{"compound": "CdSe", "space_group": "Cmc21, orthorhombic", "method": "HSE06@PBE", "calculated band gap [eV]": 1.43, "observed": "CdSe (phase not stated): band gap = 1.74 eV (bulk, direct)"}
{"compound": "CoMn2F6", "space_group": "C2/m, monoclinic", "method": "r²SCAN+U", "calculated band gap [eV]": 3.66}
{"compound": "CaFeOS", "space_group": "Pmmm", "method": "DFT-PBE", "calculated band gap [eV]": 0.00, "observed": "CaFeOS (polar hexagonal layered, CaZnOS type, P63mc): band gap = 1.43 eV (powder, diffuse reflectance UV-visible spectroscopy)"}
{"compound": "CaInCl4", "space_group": "C2/m, monoclinic", "method": "r²SCAN+rVV10", "calculated band gap [eV]": 1.30}
{"compound": "InSb", "system": "(110) film, about 9 Å thick, with As for the outermost Sb", "method": "HSE06@PBE", "calculated band gap [eV]": 0.95}
{"compound": "rocksalt MgO", "method": "DFT-PBEsol", "calculated band gap [eV]": 4.63, "observed": "band gap = 7.8 eV (rock-salt, approximate)"}
{"compound": "LiCaAlSb2", "space_group": "Pmmm, orthorhombic", "method": "LAK", "calculated band gap [eV]": 0.00}
{"compound": "tetragonal GeO2", "system": "at 6 GPa", "method": "GW (G0W0 from PBE)", "calculated band gap [eV]": 4.03, "observed": "GeO2 (rutile, P42/mnm) at ambient pressure: band gap = 4.68 eV (10 K, optical absorption)"}
{"compound": "KSbP2S6", "space_group": "P21, monoclinic", "method": "DFT-r2SCAN", "calculated band gap [eV]": 2.56, "observed": "band gap = 2.9 eV (powder, 295 K, UV-vis diffuse reflectance)"}
{"compound": "Li2BeH4", "space_group": "Fd-3m, cubic", "method": "DFT-HSE06", "calculated band gap [eV]": 5.03}
{"compound": "spinel Mg2VO4", "method": "DFT-r2SCAN", "calculated band gap [eV]": 0.31}
{"compound": "36H-SiC", "space_group": "P3m1, trigonal", "method": "DFT-HSE06", "calculated band gap [eV]": 2.72, "observed": "SiC (4H, P63mc): band gap = 3.3 eV (indirect)"}